ZnSiAs2(110)/Ca4Sb2O(001) / r2SCAN+rVV10 / separation work 0.55 J/m^2 / shortest nearest-neighbour distance across the interface 2.71 Å / interface dipole 0.99 eV
ZrRh2 (No. 227), constrained to the ZrCo2 lattice / vdW-DF-cx / electronic DOS in a window of about ±0.2 eV centered on the Fermi energy 0.851 states/eV per atom
CuAuSb3 (No. 188), Sb-121 Moessbauer spectrometry / r2SCAN / Sb isomer shift δ (vs. InSb) -3.19 mm/s / Sb quadrupole interaction eQV_zz 4.62 mm/s / EFG tensor eigenvalue V_zz for Sb -10.5 ×10²¹ V/m² / EFG asymmetry parameter η at the Sb site 0.07
Ca2In2O5 (No. 62) / r2SCAN / nearest-neighbour bond length d(In–O) 2.03 Å / nearest-neighbour bond length d(Ca–O) 2.30 Å
BaCu2S2 (Pnma) / r2SCAN / orientation-averaged linear expansion coefficient α(300 K) 23.0 ×10⁻⁶ K⁻¹ / average Gruneisen parameter at 300 K 2.37 / thermal pressure coefficient at 300 K 4.8 MPa/K / volumetric expansion from zero-point vibrations relative to the static lattice 0.68 % of volume / volume V at T = 300 K 19.69 Å^3/atom / ρ(300 K) 5.54 g/cc; vs observed: volume 19.67 Å³/atom (diffraction)
delta-AuSn, -2.4% isotropic strain within the (0001) plane / r2SCAN / unit-cell parameter a 4.254 Å / unit-cell edge length c 5.700 Å / mass density 11.74 g/cc / average nearest-neighbor distance ⟨d_NN⟩ 2.839 Å / shortest bond length from Au to its first coordination sphere 2.839 Å / distance from Au to its farthest first-shell neighbor 2.850 Å; vs observed: unstrained AuSn (P63/mmc): density 11.833 g/cm³ (287.8 K, specific gravity of alloy at this composition); unstrained AuSn (δ, P63/mmc): a = 4.323, c = 5.517 Å
CdBiO2F (No. 11) / vdW-DF2 (remark: doubtful) / hole effective mass (harmonic mean over directions) 1.364 m_e
DyPt2Si (No. 62) / r2SCAN / unscreened plasma energy ħω_pl 2.8 eV / Fermi velocity v_F (rms) 0.37 ×10⁶ m/s / sum of the spin-up and spin-down DOS at the Fermi energy 0.39 per eV per atom / EPC constant λ 0.48 / electron–phonon transport coupling constant λ_tr 0.50 / λ_tr-weighted median phonon energy 9.6 meV
ZrPd5In4 (No. 123) / r2SCAN / per-atom electron population of the occupied In(5p) states 2.1 / centre of gravity of the occupied In 5p states with respect to the Fermi energy -3.73 eV
Ca2GaSbN4 (No. 4) / r2SCAN / mass density 4.75 g/cc / cohesive energy 4.22 eV per atom
La3Ir2In4 (No. 174) / r2SCAN / ρλ along the worst axis 40.8 ×10⁻¹⁶ Ω m²
Mg4HgPbSe4Te2 (Cm), +3% biaxial strain in the (010) plane / PBEsol / hole effective mass (harmonic mean over directions) 0.768 m_e / total energy per atom referenced to zero strain 6.589 meV per atom / average in-plane normal stress (+ tensile, − compressive) 1.243 GPa